Calculated properties

## monoclinic Nb<sub>3</sub>SeTe<sub>8</sub> (C2/m)
r2SCAN+D3(BJ) results
volume: 27.8 Å³ per atom

## tetragonal RuC<sub>6</sub>O<sub>6</sub>B<sub>2</sub>F<sub>8</sub> (I4/m)
r2SCAN+rVV10 results
volume: 12.5 Å³ per atom

## hexagonal AlCuNiTi (P-6m2)
DFT-HSE06 results
volume: 13.5 Å³ per atom

## tetragonal Ga<sub>3</sub>Pd<sub>12</sub>W (P4/mmm)
DFT-r2SCAN results
volume: 14.7 Å³ per atom

## tetragonal silver iron sulfide (I-4)
DFT-r2SCAN results
volume: 20.7 Å³ per atom
measured: AgFeS2 (I-42d): volume = 20.62 Å³/atom (diffraction)

## Sc3Ag3VTe8 (R-3m)
PET-OMat-S (machine-learned potential) results
volume: 28.0 Å³ per atom

## tetragonal InSc (P4/mmm)
PET-MAD-S 1.6 (machine-learned potential) results
volume: 22.2 Å³ per atom

## rhombohedral CrTlNa<sub>2</sub>Br<sub>6</sub> (R3)
r2SCAN+U+rVV10 results
volume: 29.6 Å³ per atom

## tetragonal Pt<sub>5</sub>Ta<sub>3</sub> (P4/mmm)
DFT-r2SCAN results
volume: 16.4 Å³ per atom

## tetragonal Ni<sub>4</sub>GdAs<sub>2</sub> (P4<sub>2</sub>/mnm)
DFT-r2SCAN results
volume: 14.0 Å³ per atom

## tetragonal AuRb<sub>2</sub>H<sub>5</sub> (I4mm)
SevenNet-0+D3(BJ) (machine-learned potential) results
remark: doubtful: it relaxed to a cell whose proportions differ from the given one's by over 8%
volume: 18.8 Å³ per atom

## D022 Pt<sub>3</sub>V
MACE-MPA-0 (a learned potential that was trained on PBE), at its own relaxed structure and not DFT's results
volume: 15.0 Å³ per atom
measured: volume = 14.36 Å³/atom (diffraction)

## beta-beryllium oxide, +1.5% axial strain in the [100] direction
MACE-MPA-0+D3(BJ) (machine-learned potential) results
volume: 7.1 Å³ per atom
measured: unstrained BeO (P42/mnm): volume = 6.97 Å³/atom (diffraction)

## monoclinic Ni<sub>2</sub>CoCa<sub>2</sub> (C2/m)
DFT-HSE06 results
remark: not the ground state
volume: 19.0 Å³ per atom

## trigonal Ga<sub>2</sub>Pt<sub>2</sub>ZrSr (P-3m1)
DFT-r2SCAN results
volume: 20.9 Å³ per atom

## BaInTe2F (P4/mmm)
DFT-r2SCAN results
volume: 30.1 Å³ per atom

## monoclinic MnMgCsBr<sub>5</sub> (C2/c)
r2SCAN+U+rVV10 results
volume: 33.1 Å³ per atom

## tetragonal SnAgPd<sub>2</sub> (P4/mmm)
OFR2 results
volume: 16.6 Å³ per atom

## SnSi2O6 (C222), C222 order with 67% unlike pairs
SevenNet-0 (machine-learned potential) results
volume: 16.6 Å³ per atom

## hexagonal IrMn<sub>3</sub>Hf<sub>2</sub> (P6<sub>3</sub>/mmc)
DFT-r2SCAN results
volume: 15.9 Å³ per atom

## trigonal SnAu<sub>2</sub>Al<sub>2</sub> (P3m1)
DFT-r2SCAN results
volume: 20.9 Å³ per atom

## tetragonal ZnMgLiF<sub>6</sub> (P4<sub>2</sub>nm)
DFT-r2SCAN results
volume: 10.7 Å³ per atom

## monoclinic lithium fluorosulfonate (C2/m), (001) plane strained biaxially by +0.75%
rVV10 results
volume: 12.8 Å³ per atom
measured: unstrained LiSO3F (C2/m): volume = 13.50 Å³/atom (diffraction)

## rhombohedral SnIn<sub>2</sub>Cu<sub>4</sub> (R-3m)
DFT-PBEsol results
volume: 17.0 Å³ per atom